crystal & symmetry & case & experiment & functional & volume [A^3/atom] \\
\hline
monoclinic TaRb3O4 & C2 & - & - & r²SCAN & 23.6 \\
gamma-copper monoiodide & - & - & volume 27.74 Å³/atom (diffraction) & PET-OMAD-S (machine-learned potential) & 26.4 \\
LiSr2CuAs2 & P-6m2 & - & - & r²SCAN+rVV10 & 22.6 \\
rhombohedral AgLuOSe & R-3m & - & - & r²SCAN+rVV10 & 17.7 \\
rock-salt hafnium(III) nitride & - & 20 GPa & HfN (Fm-3m) at ambient pressure: volume 11.53 Å³/atom (diffraction) & PET-OMat-S (machine-learned potential) & 10.9 \\
triclinic InRbSi2S6 & P1 & - & - & r²SCAN+rVV10 & 24.2 \\
rocksaline MoMgN2 & - & under biaxial strain of +1% in the (0001) plane & unstrained MoMgN2 (P63/mmc): volume 9.68 Å³/atom (298 K, diffraction) & PET-MAD-S 1.6 (machine-learned potential) & 9.8 \\
monoclinic NbBe7O9F & C2 & - & - & r²SCAN & 8.1 \\
cubic perovskite BaSiO3 & Pm-3m & - & - & r²SCAN+rVV10 & 10.8 \\
monoclinic Zn5Sb2Br4 & C2 & - & - & r²SCAN+rVV10 & 31.7 \\
orthorhombic zirconium(IV) oxide & Pnma & - & ZrO2 (P21/c): volume 11.70 Å³/atom (diffraction) & r²SCAN & 11.8 \\
Cr3Si-type Nb3Si & - & - & Nb3Si (Pm-3m): volume 18.79 Å³/atom (diffraction) & PET-OMAD-S (machine-learned potential) & 16.2 \\
trigonal AlWN2 & P3m1 & - & - & r²SCAN+rVV10+SOC & 11.0 \\
cubic caesium perchlorate & - & - & volume 21.01 Å³/atom (diffraction) & r²SCAN & 20.5 \\
trigonal ZnBaOTe & P3m1 & - & - & HSEsol & 24.9 \\
A15 V3Ir & Pm-3n & - & volume 13.70 Å³/atom (diffraction) & BLYP & 14.2 \\
β-trilithium nitride & - & uniaxial [1-100] strain of -1.5% & unstrained Li3N (P6/mmm): volume 11.36 Å³/atom (diffraction) & PET-MAD-S 1.6+D3(BJ) (machine-learned potential) & 8.0 \\
3C-SiC & F-43m & -0.5% biaxial strain in the (001) plane & unstrained SiC (F-43m): volume 10.35 Å³/atom (diffraction) & PBE+D3(BJ) & 10.2 \\
cubic FeNb & Pm-3m & NM calculation & - & r²SCAN & 14.0 \\
half-Heusler SnAuSc & F-43m & - & volume 22.04 Å³/atom (diffraction) & r²SCAN & 22.6 \\
rock-salt NaF & Fm-3m & at 3 GPa & NaF (Fm-3m) at ambient pressure: volume 12.49 Å³/atom (341 K, diffraction) & GGA-PBEsol & 11.7 \\
wurtzite zinc monosulfide & - & - & volume 19.81 Å³/atom (diffraction) & Stillinger-Weber (force field) & 19.7 \\
rhombohedral VFeO3 & R32 & - & - & r²SCAN+U & 10.2 \\
tetragonal Pd2MgDy2 & P4/mbm & - & - & r²SCAN & 21.9 \\